We ran r2SCAN and r2SCAN+rVV10 on C14H10O6U in C2/m and found that its static dielectric constant κ is 4.4. We ran r²SCAN on triclinic In(SeO₃)(OH) in P-1, #2 and found that its elastic stiffness constant C24 is -6.0 GPa, its elastic stiffness constant C25 is -3.7 GPa, its elastic stiffness constant C26 is 0.9 GPa, its elastic stiffness constant C34 is 6.5 GPa, its elastic stiffness constant C35 is 0.4 GPa and its elastic stiffness constant C36 is -5.8 GPa. When amorphous 36.1Al₂O₃-63.9TiO₂ (mol%) is calculated with r2SCAN with HSE06's shift (remark: a learned potential made the glass), the computed Tauc gap energy E_T is 4.201 eV and the n(633 nm) is 2.041. We ran r2SCAN + SOC on holes in PtIn6Ga2O8 in Fm-3m (remark: The undoped crystal's own electrons and holes change the coefficient by 10 μV/K or more up to 10¹⁸ per cm³ at 600 K and up to 10¹⁹ at 900 K, and the second set's often at heavier doping and lower temperature too. Those values, of which some even have their sign reversed, hang on the gap, and on giving electrons and holes the same relaxation time. r2SCAN usually makes a gap too narrow. HSE06 gives these bands a gap of 1.47 eV; The holes are so heavy that they may hop rather than move in bands, which the calculation assumes) and found that its thermopower at 900 K for a doping level of 1e+18 cm⁻³ is -381 μV K⁻¹, its thermopower at 900 K for a doping level of 1e+19 cm⁻³ is 450 μV K⁻¹, its thermopower at 900 K for a doping level of 1e+20 cm⁻³ is 426 μV K⁻¹ and its thermopower at 900 K for a doping level of 1e+21 cm⁻³ is 225 μV K⁻¹. When amorphous 59SiO₂-25.4CaO-8.1B₂O₃-7.5Al₂O₃ (mol%) is calculated with r2SCAN+rVV10 (remark: a learned potential made the glass), the Cahill-Watson-Pohl minimum thermal conductivity at T = 300 K is 1.0 W/m-K, the Cahill-Pohl minimum thermal conductivity at high temperature is 1.2 W/m-K, the longitudinal sound velocity is 5.56 km/s and the shear wave velocity is 3.23 km/s. When monoclinic MgSnF₆ in C2/m, #12 is calculated with PBEsol, the m_e* is 0.65 m_0. We ran r²SCAN on monoclinic Sr₆Si₂O in P2₁/c, #14 and found that its hole effective mass at 7° from the c axis is 1.3 m_0, its hole eff. mass (b direction) is 3.2 m_0 and its hole mass 7° off the bc-plane normal is 4.8 m_0. When an As atom occupying a Te lattice site (As_Te) (next to 1 Au and 2 Sb) in monoclinic BaAuSbTe₃ in P2₁/m, #11 (1/12 substitution) is calculated with PBEsol, the ΔE_sub is 0.72 eV. We ran r²SCAN on the (0001) rhombohedral Zr₆CO surface in R32, #155 (O-terminated, with 3 Zr beneath) and found that its vacuum work function is 3.94 eV. We ran r²SCAN on monoclinic Ba₈IrAgAu₂ in P2/m, #10 and found that its elastic stiffness constant C46 is -0.9 GPa. We ran SevenNet-0+D3(BJ) (machine-learned potential) on orthorhombic Ga₄AlAs₃Sb₂ in Imm2, #44 ((100) plane strained biaxially by +1.5%, remaining dimensions unchanged) and found that its E(ε) − E(0) is 4.383 meV/atom and its mean in-plane stress (negative in compression) is 1.808 GPa. We ran GLLB-SC on triclinic Pb₄H₆Cl₁₀Si₄ in P-1, #2 (ε_[100] = -1.2%, uniaxial) and found that its m_e* is 1.07 m_0. When orthorhombic Ba₅SSe₄ in Immm, #71 (+2.4% strain along the [010] axis, no transverse cell relaxation) is calculated with r²SCAN, the E(ε) − E(0) is 5.221 meV/atom and the σ (uniaxial, tension positive) is 1.838 GPa. When orthorhombic Zr₂Ru₅B₄ in Pbam, #55 is calculated with r²SCAN, the Zr 4d PDOS at E_F (states/eV/Zr atom) is 0.39, the Ru 4d PDOS at E_F (states/eV/Ru atom) is 0.47 and the B 2p PDOS at E_F (states/eV/B atom) is 0.15. We ran GW (G0W0@HSE06) on hexagonal Na₃Bi in P6₃/mmc, #194 and found that its computed lowest direct bandgap is 0.55 eV, its Z_VBM is 0.68 and its quasiparticle weight at the conduction band minimum is 0.71. When Na3Bi (6-layer polytype, P63/mmc) is measured, the band gap is 0.07 eV (film, 3 layers, 4.5 K, scanning tunnelling spectroscopy). When Mg2SnO4 in P4122 (at 600 K) is calculated with r²SCAN, the frequency ω at which the normalized cumulative κ_L of 100 nm grains reaches 50% is 79 1/cm and the frequency ω at which the normalized cumulative κ_L of 100 nm grains reaches 90% is 212 1/cm.